DFT results

C6H11Cd2Cl5N2O3 (P-1) / r2SCAN+rVV10 / density of states effective mass for electrons: 7.1 m_0 / conduction band effective density of states N_c at 300 K: 4.8e+20 per cm³ / CB1–CB2 separation: 0.00 eV / hole mass: 2.1 m_0 / hole DOS mass m_dh: 6.1 m_0 / effective density of states for holes at T = 300 K: 3.8e+20 per cm³
MoO₃₆W₁₁(001) (Pmmm), half a layer of O termination above O, W₂O₂, O, 2 O, WO, 2 O, O, W₂O₂, O, 2 O, WO, 2 O, O, W₂O₂, O, 2 O and WO, from the bulk band edges / HSE06 / surface IP: 8.4 eV
SSe₂ (P1) / r2SCAN+rVV10 / effective mass of electrons: 1.40 m_0
Ra2GdPaO6 (Fm-3m) / r2SCAN / cell volume per atom: 18 Å³/atom
CdNaPSe₄ (I4̄) / r2SCAN / calculated density: 3.736 g cm⁻³ / average nearest-neighbor distance ⟨d_NN⟩: 2.369 Å / a-axis lattice constant: 6.721 Å / cell parameter along the c axis: 9.488 Å / mean first-shell distance at the Se site: 2.215 Å
Y2Ga2Ge2N (I4/mmm), at 7.5 GPa / LAK / density of states within about 0.2 eV of the Fermi energy: 0.345 states/eV per atom
Cu₂GaInTe₄ (I4̄) / HSE06 + SOC / intrinsic S at 600 K: -460 μV K⁻¹ / intrinsic S at 900 K: -248 μV K⁻¹
P (Pm3̄m) / SCAN+rVV10 / cell volume per atom: 14 Å³/atom [lab value: P (Cmce): volume = 19.03 Å³/atom (293 K, diffraction)]
Ca6Ta7N14 (R-3), (3-1-24) surface / r2SCAN / work function: 2.0 eV
BaSi2 (P6/mmm), -1% uniaxial strain along [11-20] / LDA (remark: without LO-TO splitting) / maximum zone-center phonon frequency (no LO-TO splitting): 442 cm⁻¹ [lab value: BaSi2 (orthorhombic, Pnma): highest zone-centre phonon = 486 cm⁻¹ (film, Raman microscopy)]
NiReO4 (I41md) / r2SCAN+U / largest site-resolved magnetic moment: 1.64 μB / μ_0M: 0.18 T / unsigned degree of spin polarisation at E_F: 99 % / energy change from FM to the most stable non-FM ordering: 7.1 meV per magnetic atom
B₂NP (P4̄m2), (001) plane strained biaxially by +2.4%, remaining dimensions unchanged / PBEsol / effective mass of electrons: 0.28 m_0